DFT results

Crystal  Space group  System  Functional  Remark  Result  lab value
ZnGeAs2(110) (I-42d)/CdSiAs2(110) (I-42d) stack  -  -  DFT-HSE06  not checked against measurements  VBM of ZnGeAs2 relative to CdSiAs2 0.31 eV; CBM of ZnGeAs2 relative to CdSiAs2 -0.11 eV  -
monoclinic HfF4 (hafnium fluoride)  P2_1/c, #14  -  r²SCAN+rVV10  -  formation energy -4.12 eV atom⁻¹  HfF4 (monoclinic, C2/c): formation enthalpy = -1931 kJ/mol
monoclinic CoP2 (cobalt diphosphide)  P2_1/c, #14  -  HSE06+D3  -  computed energy gap 0.54 eV  band gap = 0.34 eV (powder, temperature dependence of resistivity)
tetragonal AlKTe2(110)  I4/mcm, #140  outermost layer half a layer of K, subsurface Te, from the bulk band edges  DFT-HSE06  -  surface electron affinity χ 1.22 eV  -
trigonal TaSn2S3Te3  P3m1, #156  -  rVV10  without LO-TO splitting  maximum zone-center phonon frequency (no LO-TO splitting) 314 cm-1  -
trigonal Sn2SbAs3(12-32)  P-3m1, #164  -  r²SCAN+rVV10  -  work function Φ 4.43 eV  -
monoclinic Pd25Ta9Si2  C2, #5  two widely spaced dopants  DFT-PBEsol  -  near-Fermi-level density of states (DOS, window half-width ≈ 0.4 eV) 0.507 states/eV per atom; energy change ΔE on forming the pair from isolated defects 0.908 eV  -
Ca2VN3  C2/c  (10-1) surface, ending in CaV over CaN2  DFT-r2SCAN  -  depth of empty surface states below the conduction band minimum 0.96 eV; mean in-plane tensile surface stress 0.6 N/m  -
Li4Y3NpTe8  R-3m  -  r²SCAN+rVV10  -  cohesive energy (E_coh) 4.25 eV atom⁻¹; density 5.60 g cm⁻³; E_form (SOC) -1.430 eV atom⁻¹  -
tetragonal GaMoCo2  P4/mmm, #123  -  DFT-r2SCAN  -  C11 284 GPa; C12 68.1 GPa; C13 149 GPa; C33 269 GPa; C44 153 GPa; C66 105 GPa  -
tetragonal IrO2 (iridium(IV) oxide)  P4_2/mnm, #136  -  the Boltzmann equation for a metal (r²SCAN, scaled by Ziman's formula, with PBEsol's spin-orbit correction)  -  electrical resistivity due to phonon scattering at 77 K in the Ziman approximation, using r2SCAN with any correction for spin-orbit interaction 0.74 micro-ohm cm  -
triclinic ZrAs2Se5  P-1, #2  -  r²SCAN+rVV10  -  formation energy -0.65 eV atom⁻¹  -
BaMgPF  P4/nmm  (100) surface, 8.6 Å film  DFT-HSE06  -  surface electron affinity χ 2.07 eV  -
triclinic InTlH2S2  P-1, #2  -  B3LYP  doubtful: it includes the strain energy of another functional's geometry  InHS–TlHS mixing energy (P-1 endmembers as reference) -30.38 meV/atom  -
tetragonal TaKCl2F4  P4_2/mcm, #132  -  r²SCAN shifted to the HSE06 gap  -  index of refraction at 589 nm for light polarized perpendicular to the c-axis 1.65; RI at 589 nm (along c) 1.56  -
tetragonal InZn2AgTe4  I-42m, #121  -  r²SCAN+rVV10  -  average electron effective mass 0.10 m_e  -
tetragonal CoDyC  P4_2/mmc, #131  -  DFT-r2SCAN  -  C11 343 GPa; C12 42.0 GPa; C13 69.7 GPa; C33 219 GPa; C44 51.4 GPa; C66 36.7 GPa  -
monoclinic KAuS2O8(110)  C2/c, #15  outermost layer K, subsurface 2 O, from the bulk band edges  DFT-HSE06  -  surface electron affinity χ 4.15 eV  -
tetragonal SnAgSc2  P4/mmm, #123  -  DFT-r2SCAN  -  N(EF) with SOC 0.67 per eV per atom  -
CsCl-type thallium monobromide  -  -  DFT-r2SCAN  -  mean atomic volume 31.9 Å^3/atom  volume = 31.52 Å³/atom (diffraction)
monoclinic ZrInAgTe3  P2_1/m, #11  -  DFT-r2SCAN  -  average distance from Te to its 3 nearest neighbors 2.903 angstrom  -
monoclinic ReC4O4Cl  P2_1/c, #14  -  r²SCAN+rVV10  -  electron polaron level depth (E_CBM − ε_pol) 0.52 eV; electron self-trapping energy 0.15 eV; depth of the small electron polaron state localised on rhenium 0.52 eV  -
rhombohedral Cr3CoLi3O8  R-3m, #166  -  DFT-HSE06  -  magnitude of the largest Cr magnetic moment within atomic spheres 2.44 μ_B; magnitude of the largest Co magnetic moment within atomic spheres 1.10 μ_B  -
monoclinic Pd4Sr3Si2  C2/m, #12  -  DFT-r2SCAN  -  average QTAIM atomic volume of Sr 19.7 Å³; average QTAIM atomic volume of Pd 27.3 Å³; average QTAIM atomic volume of Si 19.6 Å³  -
Mn4RhCo3  I4/mmm  (100) surface, 10.1 Å film  DFT-HSE06  -  work function Φ 4.08 eV  -
trigonal Ba3P6O6N8  P-3, #147  -  DFT-r2SCAN  -  Fröhlich α (electrons) 3.54; binding energy of the electron polaron 195 meV; polaron effective mass m*p (electron) 2.4 m_e; dimensionless Fröhlich hole–phonon coupling constant 4.80; binding energy E_pol of a hole polaron 259 meV; average LO phonon energy 53 meV  -
orthorhombic Fe11CrY  Imm2, #44  -  DFT-r2SCAN  -  C11 242 GPa; C12 77.7 GPa; C13 83.3 GPa; C22 236 GPa; C23 79.4 GPa; C33 269 GPa  -
orthorhombic ZnMg4O5  Cmcm, #63  -  DFT-r2SCAN  -  net spin moment 0.00 Bohr magnetons per atom  -
Ca6Ag5Sn  Immm  -  DFT-r2SCAN  -  width of the energy range where the principal components of Re ε differ in sign 0.00 eV; interband ε2 averaged over 800–2500 nm 30  -
tetragonal ReAgBa2O6  I4/m, #87  -  DFT-r2SCAN  -  net spin moment 0.00 Bohr magnetons per atom  -
Al(100) (Fm-3m)/ZnGeAs2(100) (I-42d), lattice match 2  -  -  r²SCAN+rVV10 with HSE06 band edges  this method failed a lab check: a barrier's change between two metals on one substrate  Ec − EF at the interface 0.697 eV; EF − Ev at the interface 0.324 eV  -
rhombohedral trinickel carbide  -  -  DFT-r2SCAN  -  superconducting gap parameter Δ 0.023 meV; London magnetic penetration depth 62 nm; coherence length in the superconducting state 1800 nm; electronic heat capacity coefficient renormalised by electron-phonon coupling 8.7 mJ/(K² mol of formula units); DOS at EF summed over both spin channels 0.68 per eV per atom; plasma frequency 3.7 eV  -